Computed values

SevenNet-l3i5+D3(BJ) (machine-learned potential) predicts that triclinic BeZnI3Br [P1] has an energy of formation of -0.88 eV/atom.

revPBE gives o-Ni4B3 an energy of formation of -0.27 eV/atom. When Ni4B3 (Pnma) is measured, the formation enthalpy is -179.1 kJ/mol (orthorhombic, 298 K).

DFT-r2SCAN gives Ti3IrO [Cmcm] an energy of formation of -1.61 eV/atom.

DFT-r2SCAN predicts that orthorhombic barium strontium aluminum oxide (BaSrAl4O8) [Imm2] has an energy of formation of -3.34 eV/atom.

DFT-r2SCAN gives tetragonal hafnium titanium oxide (HfTiO4) [I41md] (without spin polarization) an energy of formation of -3.51 eV/atom. Experiment gives HfTiO4 (orthorhombic alpha-PbO2 type, disordered, Pbcn) a formation enthalpy of -2034 kJ/mol (powder, 298 K, oxide-melt solution calorimetry with tabulated oxide enthalpies).

r2SCAN+rVV10 predicts that a random substitutional alloy of Cu2ZnSi0.667Ge0.333Te4 [I-42m] has an energy of formation of -0.20 eV/atom.

r2SCAN+rVV10 gives monoclinic C8H12Cl2O4 [P21/c] an energy of formation of -0.44 eV/atom.

DFT-r2SCAN gives tetragonal In2GaPBi2 [I-4m2] an energy of formation of -0.10 eV/atom.

DFT-r2SCAN gives orthorhombic La5Si2C2 [Pbam] an energy of formation of -0.55 eV/atom.

DFT (LDA) predicts that WMoO4 [R3m] has an energy of formation of -2.30 eV/atom.

DFT-r2SCAN gives monoclinic erbium lutetium carbide (Er2LuC2) [P21/m] an energy of formation of -0.49 eV/atom.

SevenNet-0 (machine-learned potential) predicts that trigonal Ge3Si2C [P3m1] (remark: doubtful: it relaxed to a cell whose proportions differ from the given one's by over 8%) has an energy of formation of 0.32 eV/atom.

DFT-r2SCAN predicts that tetragonal intermetallic ScHfZnIn [P4mm] has an energy of formation of -0.34 eV/atom.

DFT-r2SCAN predicts that tetragonal MgZnGeO4 [P4122] has an energy of formation of -2.14 eV/atom.

r2SCAN+rVV10 gives triclinic C17H16F2O2 [P-1] an energy of formation of -0.28 eV/atom.

DFT-r2SCAN gives hollandite-type KIr4O8 [I4/m] an energy of formation of -1.00 eV/atom.

DFT-r2SCAN gives monoclinic Sr2O(SO4) [C2/m] an energy of formation of -2.48 eV/atom.

RPA@PBEsol predicts that ZrTiNi2Ge4 [P4mm] (remark: doubtful: it includes the strain energy of another functional's geometry) has an energy of formation of -0.52 eV/atom.

r2SCAN+rVV10 gives rhombohedral rubidium potassium lead bromide (Rb3K3PbBr8) [R-3m] an energy of formation of -1.79 eV/atom.

DFT-r2SCAN gives Ba2Ta15O32 [R-3] an energy of formation of -3.01 eV/atom.

DFT-r2SCAN gives La3IrIn5 [P-62m] an energy of formation of -0.72 eV/atom.

DFT (LDA) gives orthorhombic InB4P5 [Imm2] an energy of formation of -0.20 eV/atom.

DFT-r2SCAN gives orthorhombic yttrium iron boride (Y2FeB6) [Pbam] an energy of formation of -0.60 eV/atom.

DFT-r2SCAN predicts that ScCu2P2 [P-3m1] has an energy of formation of -0.77 eV/atom.